First-principles data

DFT-LDA gives SrCa$_{2}$NP (P4/mmm) a heat of formation of -1.12 eV per atom. r2SCAN meta-GGA predicts that Sc2ZrAuN (P4/mmm) has a mean Bader atomic volume of scandium of 10.9 Å³, a mean Bader atomic volume of zirconium of 14.8 Å³, a mean Bader atomic volume of gold of 35.3 Å³ and a mean Bader atomic volume of nitrogen of 13.1 Å³. r2SCAN+rVV10 gives SnBiSb (P3m1) a shortest Sn–Sb bond length of 3.03 Å and a shortest Sn–Bi bond length of 3.14 Å. r2SCAN meta-GGA predicts that HgGa4As4S (R3m) has a highest phonon frequency ω$_{max}$ of 373 cm⁻¹, a frequency of the uppermost LO branch as q → 0 of 373 cm⁻¹, a DOS-weighted average phonon frequency ω$_{av}$ of 175 cm⁻¹, a Θ$_{D}$ from the first moment of the phonon DOS of 336 K, a widest phononic band gap of 53 cm⁻¹ and a ZPVE of 32.6 meV atom⁻¹. r2SCAN with HSE06 band edges predicts that Ca on Y's site in CaY2ZrO6 (R3) (site 3a at 0 0 0.72) has a PL FWHM (300 K, electron capture, initial charge 0) of 0.63 eV. DFT-LDA predicts that Sn2Te2Se (R-3m) has a bulk modulus B$_{0}$ of 50 GPa. r2SCAN+rVV10 predicts that trigonal elemental selenium (at 600 K) has an upper cut-off frequency enclosing 50% of the integrated spectral thermal conductivity κ(ω) for 100 nm grains of 43 cm⁻¹ and an upper cut-off frequency enclosing 90% of the integrated spectral thermal conductivity κ(ω) for 100 nm grains of 121 cm⁻¹. r2SCAN+rVV10 gives yttrium hypocarbide (P-3m1) a shortest Y–C bond length of 2.48 Å. r2SCAN+rVV10 predicts that C$_{28}$H$_{22}$CuN$_{4}$O$_{6}$ (P-1) has a mean atoms-in-molecules (AIM) charge on N of -1.32 e, a mean atoms-in-molecules (AIM) charge on H of 0.09 e, a mean atoms-in-molecules (AIM) charge on Cu of 1.22 e, a mean atoms-in-molecules (AIM) charge on C of 0.33 e and a mean atoms-in-molecules (AIM) charge on O of -1.19 e. r2SCAN meta-GGA gives La11Y5O24 (C2) an elastic stiffness C44 of 55.1 GPa, an elastic stiffness C55 of 39.9 GPa, an elastic stiffness C66 of 50.2 GPa, an elastic stiffness C15 of 0.5 GPa, an elastic stiffness C25 of 0.2 GPa and an elastic stiffness C35 of 0.5 GPa. r2SCAN meta-GGA gives CaSnO$_{2}$S (P4mm) a refractive index n$_{⊥}$ for polarisation normal to c of 2.050 and a n$_{c}$ of 2.221. r2SCAN meta-GGA predicts that La$_{2}$Au$_{3}$Ga$_{4}$Ge (P-4m2) has a mean Bader atomic volume of lanthanum of 22.6 Å³, a mean Bader atomic volume of gold of 25.7 Å³, a mean Bader atomic volume of gallium of 16.0 Å³ and a mean Bader atomic volume of germanium of 21.4 Å³. r2SCAN+rVV10 gives Cs$_{4}$Ru$_{2}$OCl$_{10}$ (Pbca) an O NQCC (absolute value) of 0.509 MHz and a highest NQR transition frequency for O of 0.151 MHz. r2SCAN meta-GGA predicts that gallium orthovanadate (I-4) has an elastic stiffness C16 of -2.6 GPa. PBEsol+U gives Cu3GeO4 (Pmn21) (remark: signs depend on the cell's orientation) an e15 coefficient of 0.20 C/m2, an e24 coefficient of 0.43 C/m2, an e31 coefficient of 0.38 C/m2, an e32 coefficient of 0.33 C/m2 and an e33 coefficient of -0.64 C/m2. r2SCAN+U+rVV10 gives Cu$_{3}$FeGaRh$_{3}$O$_{9}$ (P3m1) a rigidity modulus of 49 GPa and an elastic modulus (E) of 136 GPa. r2SCAN meta-GGA gives Rb$_{2}$SnO$_{2}$ (P2$_{1}$2$_{1}$2$_{1}$) a convex hull distance ΔE$_{hull}$ of 0.0 meV atom⁻¹, a cohesive energy E$_{c}$ of 3.60 eV per atom, a density of 4.37 g/cm3 and a DFT+SOC formation energy of -1.514 eV per atom. r2SCAN+rVV10 gives the Mössbauer hyperfine parameters of 151Eu in CeEuO$_{2}$Br$_{2}$ (P4mm) a δ(Eu) relative to EuF$_{3}$ of -5.9 mm/s. r2SCAN meta-GGA gives La$_{2}$Mn$_{2}$Co$_{15}$ (R-3m) a principal component of the electric field gradient at the lanthanum site of 8.69 ×10²¹ V/m², a lanthanum electric field gradient (EFG) asymmetry parameter of 0.00, a La NQCC (absolute value) of 43.3 MHz, a highest NQR transition frequency for La of 9.27 MHz, a principal component of the electric field gradient at the manganese site of 4.82 ×10²¹ V/m² and a manganese electric field gradient (EFG) asymmetry parameter of 0.00. TM gives Pb4SSe2Te (I-42m) a m$_{h}$* (harmonic average over directions) of 0.540 m_e. r2SCAN + SOC predicts that BaMg$_{2}$Pb$_{2}$ (P4/nmm) (remark: The undoped crystal's own electrons and holes change the coefficient by 10 μV/K or more up to 10²¹ per cm³ at 300 K, up to 10²¹ at 600 K and up to 10²¹ at 900 K, and the second set's often at heavier doping and lower temperature too. Those values, of which some even have their sign reversed, hang on the overlap, and on giving electrons and holes the same relaxation time. r2SCAN can close a real gap. HSE06 gives these bands no gap) has a n$_{i}$(300 K) of 7.4e+20 cm^-3, a n$_{i}$(600 K) of 7.6e+20 cm^-3 and a n$_{i}$(900 K) of 8e+20 cm^-3. r2SCAN+rVV10 predicts that C$_{22}$H$_{20}$F$_{4}$I$_{2}$N$_{4}$O$_{2}$ (P-1) has an elastic stiffness C44 of 8.2 GPa, an elastic stiffness C55 of 7.5 GPa, an elastic stiffness C66 of 14.5 GPa, an elastic stiffness C14 of -4.7 GPa, an elastic stiffness C15 of -4.2 GPa and an elastic stiffness C16 of 6.3 GPa. r2SCAN+rVV10 gives Cs2Mn3S4 (Ibam) (at 300 K) a cubic force at classical thermal amplitudes (% of harmonic) of 22, a four-phonon percentage of the total scattering rate of heat-carrying phonons of 9 and a percentage contribution of tunneling to thermal conductivity of 7. SevenNet-l3i5 (machine-learned potential) predicts that SrAg$_{5}$Cd (I-4m2) has a lowest optical phonon frequency at Γ (imaginary shown as negative) of 49.17 cm⁻¹. r2SCAN+U+rVV10 predicts that KGe$_{2}$VCl$_{8}$ (P-1) has a heat of formation of -1.30 eV per atom. HSE06 + SOC predicts that Bi$_{2}$MgS$_{4}$ (C2/m) has an undoped electrical conductivity over relaxation time along the best-conducting direction at 900 K of 0.00027 ×10¹⁸ per Ω m s, an electrical conductivity divided by relaxation time (undoped, second-best conducting axis, 900 K) of 7.9e-05 ×10¹⁸ per Ω m s and an undoped electrical conductivity over relaxation time along the third principal axis at 900 K of 5.7e-05 ×10¹⁸ per Ω m s. r2SCAN meta-GGA predicts that SrIr$_{2}$Al$_{3}$ (P6/mmm) has a rigidity modulus of 53 GPa and an elastic modulus (E) of 138 GPa. DD-r2SCANH with spin-orbit coupling predicts that defect chalcopyrite HgAl$_{2}$Te$_{4}$ has a calculated energy band gap of 1.85 eV. r2SCAN+U gives Rb$_{2}$BiCo$_{3}$F$_{12}$ (C2/m) a principal component of the electric field gradient at the rubidium site of 0.66 ×10²¹ V/m², a rubidium electric field gradient (EFG) asymmetry parameter of 0.53, a Rb NQCC (absolute value) of 2.12 MHz, a highest NQR transition frequency for Rb of 1.11 MHz, a principal component of the electric field gradient at the bismuth site of 30.6 ×10²¹ V/m² and a bismuth electric field gradient (EFG) asymmetry parameter of 0.22. r2SCAN+rVV10 gives the cubic Ba$_{3}$SnO(100)/tetragonal CaMoO$_{4}$(001) interface (remark: this method failed a lab check: work of separation) a W$_{sep}$ of 1.46 J m⁻². revPBE+D3 gives zincblende boron monophosphide (F-43m) an atomic volume of 11.3 Å3/atom. In experiments on it, the volume is 11.68 Å³/atom (diffraction). r2SCAN meta-GGA gives the (110) face of Ta$_{4}$FeP (P4/mcc) (2 Ta termination above Ta) a work function Φ of 4.13 eV.